Formula; Space group; Case; Method; Remark; Result; observed
non-crystalline Fe60Ge40; -; -; r²SCAN; "a learned potential made the glass; some cells are partly ordered"; "harmonic c_V at 100 K 0.247 J g⁻¹ K⁻¹; harmonic c_V at 150 K 0.314 J g⁻¹ K⁻¹; harmonic c_V at 200 K 0.347 J g⁻¹ K⁻¹; harmonic c_V at 250 K 0.364 J g⁻¹ K⁻¹; harmonic c_V at 300 K 0.374 J g⁻¹ K⁻¹; harmonic c_V at 400 K 0.384 J g⁻¹ K⁻¹"; -
orthorhombic CoNiBa2N2; Pmmm; -; r²SCAN; -; D(E_F) 0.27 per eV per atom; -
CoInSb; F-43m; -; r²SCAN; metallic, and in good metals electrons carry most of the heat; "Wiedemann–Franz estimate of κ_e at T = 300 K 38 W/mK; Pugh's ratio B/G 1.84; longitudinal sound velocity 3.93 km/s; transverse sound velocity 2.21 km/s; mean acoustic wave velocity 2.46 km/s; Θ_D 272 K; amorphous limit of the lattice thermal conductivity 0.64 W/mK"; -
(110) half-Heusler SnPtZr surface; -; outermost layer SnPtZr, subsurface SnPtZr; r²SCAN; -; surface formation energy 1.9 J m-2; -
hexagonal Co6TbGe6; P6/mmm; -; r²SCAN; -; ρλ product along the least favorable axis 55.5 ×10⁻¹⁶ Ω m²; -
amorphous C52Si36H12 at 2.365 g/cm³; -; -; r2SCAN+rVV10; "a learned potential made the glass; this method failed its lab check; its conductivities tend to be low"; "Allen-Feldman thermal conductivity at 100 K 0.428 W/mK; Allen-Feldman thermal conductivity at 150 K 0.670 W/mK; Allen-Feldman thermal conductivity at 200 K 0.843 W/mK; Allen-Feldman thermal conductivity at 250 K 0.962 W/mK; Allen-Feldman thermal conductivity at 400 K 1.15 W/mK; Allen-Feldman thermal conductivity at 500 K 1.20 W/mK"; -
trigonal CSi5; P3m1; -; PBEsol; -; incompressibility 102 GPa; -
gillespite (FeBaSi4O10); -; -; r2SCANh; -; "stiffness matrix element C33 96.0 GPa; stiffness matrix element C44 19.5 GPa; stiffness matrix element C66 47.8 GPa"; -
monoclinic WCaBa2O6; C2/m; uniaxial [001] strain of -2%; LDA; -; V/N 14 Å3/atom; unstrained WCaBa2O6 (I4/m): volume = 14.81 Å³/atom (diffraction)
Sr2Mg2HfScPt4; C222; -; PBEsol; -; "v_L (polycrystal) 3.679 km/s; isotropic aggregate V_S 1.762 km/s; elastic Debye temperature θ_D 210.7 K"; -
orthorhombic Ga3Pt4Y2; Cmce; -; r²SCAN; -; Fermi-level density of states g(E_F) in the presence of SOC 0.44 per eV per atom; -
rhombohedral PtSiS; R3; -; r2SCAN+rVV10; -; V/N 16 Å3/atom; -
hexagonal InNb4C2P; P-6m2; -; rVV10; -; density of states N(E) averaged over approximately E_F ± 0.4 eV 0.434 states/eV per atom; -
Zn7S2Se2Te3; C2/m; -; PBEsol; -; V/N 20 Å3/atom; -
Li4AlRhO6; C2; -; r²SCAN; -; formation energy from the elements -2.1 eV atom⁻¹; -
hexagonal AlHf4GeC2; P-6m2; -; r²SCAN; -; "plasma frequency 4.25 eV; RMS Fermi velocity 5.78 ×10⁵ m/s; figure of merit ρ_0λ 16.5 ×10⁻¹⁶ Ω m²; lowest Drude plasma frequency 3.25 eV; maximum plasma energy ħω_p 4.66 eV; product of resistivity and electron mean free path along the most favourable axis 14.4 ×10⁻¹⁶ Ω m²"; -
rhombohedral Pb3SnO6; R3; -; r²SCAN; -; "mean electronic dielectric constant ε_∞ 5.218; n_∞ (orientational average) 2.284"; -
LaIn2BiTe2S2; P2/m; -; r²SCAN; doubtful: the gap is so narrow that the bands may be inverted; harmonic mean of the directional hole effective masses 0.075 m0; -
(101) tetragonal MoV8 surface; I4/mmm; 5.6 Å thin film; r²SCAN; -; density of states N(E) averaged over approximately E_F ± 0.2 eV 1.319 states/eV per atom; -
monoclinic TaTi2BiO8; C2/m; -; r²SCAN; -; "elastic stiffness C11 123 GPa; elastic stiffness C12 57.4 GPa; elastic stiffness C13 -2.3 GPa; elastic stiffness C22 336 GPa; elastic stiffness C23 158 GPa; elastic stiffness C33 284 GPa"; -
AcNiZn2; Cmcm; -; r²SCAN; -; "V_zz(Ac) 14.1 ×10²¹ V/m²; EFG asymmetry parameter η at the Ac site 0.44; V_zz(Ni) 7.09 ×10²¹ V/m²; EFG asymmetry parameter η at the Ni site 0.10; Ni NQCC (absolute value) 27.8 MHz; highest ν_NQR(Ni) 13.9 MHz"; -
orthorhombic IrRu4Y2B4; Fmmm; -; r²SCAN; -; "unscreened Drude plasma energy 3.27 eV; smallest eigenvalue of the unscreened plasma frequency tensor 2.62 eV; first (lowest) plasmon energy 20.51 eV; solar absorptance of an opaque sample 45 %; T_lum (film thickness 10 nm) 33 %; width of the hyperbolic region 0.00 eV"; -
Ba4Sb2O(001) (I4/mmm)/Bi2TeO5(100) (Aem2) heterostructure; -; -; r2SCAN+rVV10 with HSE06 band edges; -; "band offset VBM(film) − VBM(substrate) 2.09 eV; band offset CBM(film) − CBM(substrate) -0.04 eV"; -
tetragonal NiAs2O4; P42/mbc; at 600 kelvin; r2SCAN+U; -; "lattice contribution to the thermal conductivity parallel to a 2.6 W/mK; κ_L,b 2.6 W/mK; c-axis lattice thermal conductivity 4.5 W/mK"; -
monoclinic ordered CdSiAs0.5P1.5; C2; -; HSE06; -; frequency of the lowest Γ-point optical mode (negative values denote imaginary frequencies) 65.30 1/cm; -
monoclinic Bi2Pd3Se2; C2/m; -; r²SCAN; -; formation energy from the elements -0.4 eV atom⁻¹; -
orthorhombic ordered AgBiSe0.5S1.5; Imm2; -; r²SCAN; -; "mean Bader charge on silver atoms 0.45 e; mean Bader charge on bismuth atoms 1.32 e; mean Bader charge on selenium atoms -0.78 e; mean Bader charge on sulfur atoms -0.92 e"; -
monoclinic BiCuBaS3; P21/m; uniaxial [010] strain of -0.75%; r²SCAN; -; V/N 25 Å3/atom; -
tetragonal CoCdO2; P4/mmm; -; LDA; -; total magnetic moment per atom 0.8 μ_B/atom; -
tetragonal MgLiFrSe2; I-4m2; -; r2SCAN + SOC; -; "valence-band spin-splitting energy 41 meV; valence-band spin-splitting coefficient α 0.20 eV Å; magnitude of the conduction-band spin splitting 0.00 meV"; -
orthorhombic CdLaNaTe3; Cmcm; -; r2SCAN+rVV10; -; "mean Bader charge on sodium atoms 0.88 e; mean Bader charge on lanthanum atoms 1.73 e; mean Bader charge on cadmium atoms 0.42 e; mean Bader charge on tellurium atoms -1.01 e"; -
trigonal AlCo2Si2; P-3m1; under biaxial strain of +3% in the (0001) plane, other dimensions fixed; HSE06; -; computed E_g 0.0 eV; -